DFT results

At the LDA level, P substituting for Ge (next to 2 Ge and 2 Sn) in SnGe (space group P-4m2) (1 in 16) (remark: doubtful) shows a substitution energy of 0.27 eV.

According to r²SCAN, W2RhPt (space group P4/mmm) has a σ_abs/V for a small spherical nanoparticle in water at λ = 400–700 nm of 8.8 μm²/μm³ and a σ_abs/V for a small spherical nanoparticle in water at λ = 700–1350 nm of 3.7 μm²/μm³.

At the r²SCAN level, cubic Ga₄La₃Rh₄ (space group I4̄3m, cubic) shows an incompressibility of 113 GPa.

According to r²SCAN, cubic GdLiPt₄ (space group F4̄3m, cubic) has a real relative permittivity (n² − k²) at 633 nm of -7.8 and an optical dielectric constant (imaginary part, 633 nm) of 23.

According to r²SCAN, tetragonal LaMnP₂V (space group I4̄m2, tetragonal) (on the lattice of SrVMnP2) (remark: doubtful) has a magnetic moment of 0.24 μB per atom.

At the r²SCAN level, the 155Gd Mössbauer spectrum of orthorhombic gadolinium titanate (space group Cmc2₁, orthorhombic) shows a mean isomer shift δ with respect to a source in SmPd₃ of 0.61 mm/s.

At the r²SCAN level, monoclinic As₄SeSn₅ (space group C2/m, monoclinic) shows a real relative permittivity (n² − k²) at 633 nm of -1.7 and an optical dielectric constant (imaginary part, 633 nm) of 46.

According to r²SCAN, tetragonal Ag₂O₄Ra (space group I4₁/a, tetragonal) has an energy above the ground-state hull of 0.0 meV atom⁻¹, an E_coh per atom of 3.67 eV/atom, a ρ of 7.59 g/cm3 and a DFT+SOC formation energy of -1.022 eV/atom.

At the r²SCAN level, monoclinic F₆KNaNb (space group C2/c, monoclinic) shows a width of the fully spin-polarized energy window below the VBM of 5.52 eV and an opposite-spin CBM relative to the overall CBM of 0.44 eV.

At the PBEsol level, ZrNbPt2Pd4 (space group P4/mmm) shows an optical reflectance for 589 nm light of 60.02 %, a n(589 nm) of 4.902, an Im(ñ) at 589 nm of 3.769, a n(193 nm) of 1.038 and an Im(ñ) at 193 nm of 1.971.

At the r²SCAN level, the monoclinic magnesium sesquicarbide(010) surface (space group C2/m, monoclinic) shows a surface semilocal ionization energy of 4.20 eV and a surface electron affinity (semilocal DFT) of 2.33 eV.

According to DD-RSH-CAM, Mg_Ga in cubic ordered In₁.₅Ga₀.₅O₃ (space group Ia3̄, cubic) (remark: further charges may be stable) has a (0/+) donor level above the valence band of 1.13 eV, a (0/+) donor level below the conduction band of 2.69 eV, a (-/0) acceptor level above the valence band of 1.39 eV and a (-/0) acceptor level below the conduction band of 2.43 eV.

According to r²SCAN, tetragonal Ag₅F₈Sr (space group I4̄m2, tetragonal) has an average volume of silver atoms by Bader partitioning of 17.5 Å³, an average volume of strontium atoms by Bader partitioning of 15.6 Å³ and an average volume of fluorine atoms by Bader partitioning of 13.2 Å³.

According to r²SCAN, trigonal GaGeMgN₃ (space group P3m1, trigonal) has a mean atomic volume of 11.7 Å^3/atom.

At the r²SCAN level, tetragonal CrFe₃Rh₁₂ (space group P4/mmm, tetragonal) shows an electronic density of states at the Fermi level N(EF) of 0.82 per eV per atom.

At the r2SCAN+rVV10 level, AlI3 (space group P21/c) shows a heat of formation of -0.74 eV/atom. When it is measured, the formation enthalpy is -313.8 kJ/mol, or -0.8131 eV/atom (298.15 K, evaluated thermochemical table).

According to evGW0@r2SCAN, tetragonal AlB₃N₄ (space group P4̄m2, tetragonal) (+3% uniaxial strain along [110], other dimensions held) has a theoretical smallest direct gap of 5.028 eV.

According to r²SCAN, Sr2Pb (space group Pnma) has an energy offset between the first and second valence bands of 0.17 eV.

According to r²SCAN, tetragonal AlCu (space group I4₁/amd, tetragonal) has an incompressibility of 127 GPa.

At the r²SCAN level, orthorhombic ordered Si₀.₃₇₅Ge₀.₆₂₅ (space group Amm2, orthorhombic) shows a lowest q = 0 optical phonon frequency ν_opt (minus sign if imaginary) of 72.61 1/cm.

According to r²SCAN, tetragonal HoMn₁₂ (space group I4̄m2, tetragonal) (remark: metallic, and in good metals electrons carry most of the heat) has a bulk modulus divided by modulus of rigidity of 1.09, a longitudinal speed of sound of 4.75 km s⁻¹, a shear-wave speed cs of 3.05 km s⁻¹, a vm of 3.35 km s⁻¹, a Debye characteristic temperature of 397 K and a minimum lattice thermal conductivity of 0.96 W m-1 K-1.

At the HSE06 level, V_Te in cubic ordered Cd₀.₂₅Zn₀.₇₅Te (space group P4̄3m, cubic) shows a (0/2+) transition level above the valence band of 0.91 eV, a (0/2+) transition level below the conduction band of 1.13 eV, a (2-/0) transition level above the valence band of 1.70 eV and a (2-/0) transition level below the conduction band of 0.34 eV.

At the r2SCAN with HSE06's shift level, amorphous Ge19Se44Te37 (remark: a learned potential made the glass; this method failed a lab check: Tauc gap, between like materials) shows a theoretical Tauc gap of 0.990 eV.

At the r2SCAN+rVV10 level, orthorhombic LaSc₂Te₄ (space group Cmcm, orthorhombic) shows a resistivity–mean free path product along the worst axis of 71.9 ×10⁻¹⁶ Ω m².

At the r²SCAN level, tetragonal BaIn₂O₆Sr₂ (space group I4mm, tetragonal) shows an average volume of barium atoms by Bader partitioning of 23.7 Å³, an average volume of strontium atoms by Bader partitioning of 17.3 Å³, an average volume of indium atoms by Bader partitioning of 12.9 Å³ and an average volume of oxygen atoms by Bader partitioning of 15.6 Å³.

At the r²SCAN level, hexagonal AlGdPd (space group P6̄2m, hexagonal) shows a shear modulus of elasticity of 35.2 GPa, a modulus of elasticity of 94.2 GPa, a Poisson ratio (ν) of 0.34, a ρ of 7.97 g/cm3, a bulk modulus −V(∂P/∂V) of 96.4 GPa and a universal anisotropic index of 0.45.

According to r²SCAN, orthorhombic B₁₄CaMg (space group Imma, orthorhombic) has a theoretical band gap of 1.29 eV.

According to r²SCAN, tetragonal SiTiZr (space group P4/nmm, tetragonal) (remark: metallic, and in good metals electrons carry most of the heat) has an electronic thermal conductivity from the Wiedemann–Franz law at 300 K of 19 W m-1 K-1, a bulk modulus divided by modulus of rigidity of 1.77, a longitudinal speed of sound of 6.78 km s⁻¹, a shear-wave speed cs of 3.85 km s⁻¹, a vm of 4.28 km s⁻¹, a Debye characteristic temperature of 489 K and a minimum lattice thermal conductivity of 1.2 W m-1 K-1.

According to r²SCAN, Sn2PbSiO8 (space group Cmm2) (remark: without LO-TO splitting) has a highest-frequency Γ mode without LO–TO splitting of 782 1/cm.

At the HSE06 level, the W_In defect in amorphous InGaZnO4 (mean across sites) (remark: this method missed its lab check; a learned potential made the glass) shows a vertical CTL (+2 → +3) vs. VBM of 1.11 eV, a vertical charge transition level below the CBM, charge +2 to +3 of 1.58 eV, a vertical CTL (+1 → +2) vs. VBM of 1.76 eV and a vertical charge transition level below the CBM, charge +1 to +2 of 0.89 eV.

According to r2SCAN+U+rVV10, brucite-type nickel hydroxide has a bulk modulus divided by modulus of rigidity of 1.57, a longitudinal speed of sound of 5.75 km s⁻¹, a shear-wave speed cs of 3.37 km s⁻¹, a vm of 3.74 km s⁻¹, a Debye characteristic temperature of 567 K and a minimum lattice thermal conductivity of 1.8 W m-1 K-1.

At the r²SCAN level, tetragonal ordered Zr₀.₂Ti₀.₈Rh (space group P4/mmm, tetragonal) shows a real relative permittivity (n² − k²) at 633 nm of 0.93 and an optical dielectric constant (imaginary part, 633 nm) of 16.